Computed values

* cubic HfCo<sub>2</sub>Si (space group Fm-3m): r2SCAN bandgap calculated with spin–orbit coupling (SOC) 0.00 eV
* Sn3AsS2 (space group I4/mmm): r2SCAN bandgap calculated with spin–orbit coupling (SOC) 0.00 eV
* tetragonal Zn<sub>2</sub>Ir<sub>4</sub>FeHf (space group P4/mmm): r2SCAN bandgap calculated with spin–orbit coupling (SOC) 0.00 eV
* trigonal Bi<sub>2</sub>Y<sub>3</sub>Sb (space group P-3m1): HSE06 bandgap calculated with spin–orbit coupling (SOC) 0.00 eV
* NbFe2Pt8 (space group C2/m): r2SCAN bandgap calculated with spin–orbit coupling (SOC) 0.00 eV
* Ru2MnSn (space group P4/mmm): r2SCAN bandgap calculated with spin–orbit coupling (SOC) 0.00 eV
* rhombohedral Pd<sub>5</sub>LaSb (space group R-3): r2SCAN bandgap calculated with spin–orbit coupling (SOC) 0.00 eV
* monoclinic IrCuCsS<sub>3</sub> (space group P2<sub>1</sub>/m): HSE06 bandgap calculated with spin–orbit coupling (SOC) 0.00 eV
* La8Sb3P3 (space group C2): r2SCAN+rVV10 bandgap calculated with spin–orbit coupling (SOC) 0.00 eV
* Bi3Sb (space group R3m): r2SCAN+rVV10 bandgap calculated with spin–orbit coupling (SOC) 0.00 eV
* monoclinic Pt<sub>5</sub>Sc<sub>6</sub>Ge (space group P2/m): r2SCAN bandgap calculated with spin–orbit coupling (SOC) 0.00 eV
* monoclinic IrNi<sub>4</sub>Fe<sub>3</sub> (space group C2/m): r2SCAN bandgap calculated with spin–orbit coupling (SOC) 0.00 eV
* monoclinic AuBrCl (space group P2<sub>1</sub>/c): r2SCAN+rVV10 bandgap calculated with spin–orbit coupling (SOC) 0.00 eV
* rhombohedral InSbTe<sub>2</sub> (space group R3m): HSE06 bandgap calculated with spin–orbit coupling (SOC) 0.00 eV
* orthorhombic Fe<sub>2</sub>Ca<sub>3</sub>TlO<sub>8</sub> (space group Pmm2): r2SCAN+U bandgap calculated with spin–orbit coupling (SOC) 0.00 eV
* CuIn<sub>x</sub>B<sub>1−x</sub>Se<sub>2</sub> (x = 0.125) (space group I-42d), substitutionally disordered alloy: HSE06 bandgap calculated with spin–orbit coupling (SOC) 2.37 eV
* Mo<sub>x</sub>W<sub>1−x</sub>S<sub>2</sub> (x = 0.487) (space group R3m), substitutionally disordered alloy: HSE06 bandgap calculated with spin–orbit coupling (SOC) 1.49 eV, lowest direct bandgap E<sub>g</sub>^dir at the computed k-points 2.19 eV, computed bandgap bowing coefficient b 0.10 eV
* orthorhombic Sn<sub>2</sub>Ag<sub>7</sub>Mg<sub>2</sub>Sb (space group Cmmm): HSE06 bandgap calculated with spin–orbit coupling (SOC) 0.00 eV
* monoclinic Sn<sub>2</sub>KBr<sub>6</sub> (space group C2/m): r2SCAN+rVV10 bandgap calculated with spin–orbit coupling (SOC) 0.00 eV
* In2SnAs3 (space group Imm2): r2SCAN+rVV10 bandgap calculated with spin–orbit coupling (SOC) 0.00 eV
* monoclinic W<sub>3</sub>V<sub>2</sub>Nb<sub>2</sub> (space group C2/m): r2SCAN bandgap calculated with spin–orbit coupling (SOC) 0.00 eV
* Ba3In9Sn2 (space group Immm): r2SCAN bandgap calculated with spin–orbit coupling (SOC) 0.00 eV
* tetragonal CuUAs<sub>2</sub> (space group P4/nmm): r2SCAN bandgap calculated with spin–orbit coupling (SOC) 0.00 eV
* Zn0.75Mg1.25PN3 (space group Cmc21), random alloy: HSE06 bandgap calculated with spin–orbit coupling (SOC) 4.66 eV, lowest direct bandgap E<sub>g</sub>^dir at the computed k-points 5.65 eV, computed bandgap bowing coefficient b 0.46 eV
* tetragonal ZnZrHf<sub>2</sub> (space group P4mm): r2SCAN bandgap calculated with spin–orbit coupling (SOC) 0.00 eV
* GaSe<sub>1−x</sub>S<sub>x</sub> (x = 0.25) (space group P6<sub>3</sub>/mmc), substitutionally disordered alloy: HSE06 bandgap calculated with spin–orbit coupling (SOC) 2.04 eV, computed lowest direct bandgap 2.10 eV, computed bandgap bowing coefficient b -0.04 eV
* Cs12SrHg11Sb12Se36 (space group Cm): HSEsol bandgap calculated with spin–orbit coupling (SOC) 1.72 eV, mass density 5.80 g/cc, ΔE vs. competing phases 47 meV per atom
* Heusler InPt<sub>2</sub>Sc: r2SCAN bandgap calculated with spin–orbit coupling (SOC) 0.00 eV
* monoclinic TaFeSe<sub>2</sub> (space group P2<sub>1</sub>/c): r2SCAN+rVV10 bandgap calculated with spin–orbit coupling (SOC) 0.00 eV
* trigonal Y<sub>3</sub>SbP<sub>2</sub> (space group P-3m1): r2SCAN bandgap calculated with spin–orbit coupling (SOC) 0.00 eV
* rhombohedral HfRaAs<sub>2</sub> (space group R-3m): r2SCAN+rVV10 bandgap calculated with spin–orbit coupling (SOC) 0.00 eV
* Mg3CdTe4 (space group P-4m2): derived from HSE06 and from r2SCAN's bands fitted to HSE06's (with spin-orbit coupling) bandgap calculated with spin–orbit coupling (SOC) 2.50 eV; vs experiment: Mg3CdTe4 (alloy, F-43m): band gap 2.8 eV (film)